DFT results

## matlockite-type calcium hydride chloride
r2SCAN+rVV10 results
density: 2.59 g/cm³
energy above competing phases: -41 meV/atom
cohesive energy: 3.76 eV/atom
experimental value: density = 2.45 g/cm³ (PbClF type, 298 K)

## monoclinic rubidium tantalate
r2SCAN results
density: 6.27 g/cm³
cohesive energy: 6.30 eV/atom

## Na₂BaZn intermetallic (P4mm)
PBEsol results
density: 3.03 g/cm³
states at Fermi level: 0.31 per eV per atom

## Sn2CS (P63/mmc)
PET-OMAD-S (machine-learned potential) results
lowest optical phonon at the zone centre (negative if imaginary): 21.03 cm⁻¹

## magnesium cadmium fluoride (MgCd₃F₆) (R32)
HSE06 results
theoretical band gap: 3.87 eV

## Re2Be (I4/mmm)
PBE results
net magnetic moment: 0.00 μB per atom

## copper cobalt indium telluride (CuCo₂InTe₄) (I4̄2m)
r2SCAN results
net magnetic moment: 0.00 μB per atom

## PdCuSn₂ intermetallic (P3̄m1)
LDA (VWN) results
theoretical band gap: 0.00 eV

## K2PtBr4 (P4/mmm), +2% biaxial strain in the (001) plane
r2SCAN results
lattice constant a: 7.555 Å
lattice constant c: 4.283 Å
density: 4.027 g/cm³
mean distance to the nearest neighbour: 2.736 Å
shortest distance from K to its first shell of neighbours: 3.430 Å
longest distance from K to its first shell of neighbours: 3.430 Å
experimental value: unstrained K2PtBr4 (P4/mmm): a = 7.35, c = 4.326 Å (cell quoted from ICSD 6063)

## potassium manganese chloride (R3̄c)
r2SCAN+U results
volume: 25.2 Å³ per atom

## manganese iridium phosphide (MnIrP) (F4̄3m)
r2SCAN results
net magnetic moment: 0.00 μB per atom

## Ge with 10% Si, doped with 10^20.48 cm⁻³ Ga, grown at 425 °C
VASP (PBEsol with hybrid band edges) results
log10 of the holes per cm³: 20.48
acceptor level: 0.0117 eV

## calcium lutetium iridium silicide (CaLuIr₃Si) (R3̄m)
r2SCAN results
volume: 16.9 Å³ per atom

## Ti2Cd2O (P-3m1)
r2SCAN results
formation energy: -1.10 eV per atom

## indium aluminum phosphide (InAl₂P₃) (I4̄m2)
SCAN results
hole mass (harmonic mean over directions): 0.317 m_e

## sodium lithium tungsten oxide (NaLiWO₄) (Imma)
r2SCAN results
volume: 12.2 Å³ per atom

## rhenium ruthenium boride (ReRu₂B₅) (P6̄m2)
r2SCAN results
density: 9.94 g/cm³
energy above competing phases: -2 meV/atom
cohesive energy: 6.78 eV/atom
states at Fermi level: 0.19 per eV per atom

## Th3Ti2N6 (I4/mmm)
r2SCAN results
density: 9.51 g/cm³
energy above competing phases: 60 meV/atom
cohesive energy: 6.90 eV/atom
states at Fermi level: 0.28 per eV per atom

## Ti₈Mn₄Be₃Os intermetallic (Pm3̄m)
PBEsol results
density of states within about 0.4 eV of the Fermi level: 0.739 states/eV per atom

## B1 calcium telluride, at 0.5 GPa
LDA results
hole mass (harmonic mean over directions): 0.282 m_e

## zinc silicon nitride (P2₁/c)
PBE results
energy relative to the Pna21 structure: 89.40 meV/atom

## Hg2WTe2O8 (C2/c)
HSE06 results
electronic permittivity: 3.00
lowest optical vibration at Γ: 11 cm⁻¹
highest vibration at Γ, with the longitudinal shift: 967 cm⁻¹

## Sn₂Si₃C₄Ge (Cm), point defect N_C (site 4 of 4), 1 of 12 replaced
r2SCAN+SOC results
density of states within about 0.4 eV of the Fermi level: 0.147 states/eV per atom

## Li₂MnOS (I2₁2₁2₁)
r2SCAN results
density: 2.92 g/cm³
cohesive energy: 3.97 eV/atom

## Tm2TeS2 (Immm)
r2SCAN+rVV10 results
density: 6.20 g/cm³
energy above competing phases: 3 meV/atom

## EuB₂O₃F₂ (P321)
PBEsol results
PBEsol gap of the bands other than f, at the valence in the Hubbard-I limit: 7.2 eV

## In₈P₃As₅ (Pm)
rSCAN results
hole mass (harmonic mean over directions): 0.070 m_e

## niobium antimonide (NbSb) (P6̄m2)
r2SCAN+rVV10 results
net magnetic moment: 0.00 μB per atom

## YGaN2 (P-4m2), -3% biaxial strain in the (001) plane, other dimensions held
PBEsol results
mean distance to the nearest neighbour: 2.020 Å
shortest distance from Ga to its first shell of neighbours: 1.968 Å
longest distance from Ga to its first shell of neighbours: 1.968 Å

## WO3 (Pm-3m)
PBE results
formation energy: -2.13 eV per atom
experimental value: formation enthalpy = -843 kJ/mol (ReO3 type)

## rubidium molybdenum chloride (Rb₃Mo₂Cl₉) (R3m)
r2SCAN results
formation energy: -1.70 eV per atom

## cesium sodium lead oxide (Cs₃NaPb₈O₁₈) (C2/m)
r2SCAN+rVV10 results
shear modulus: 27 GPa
Young's modulus: 71 GPa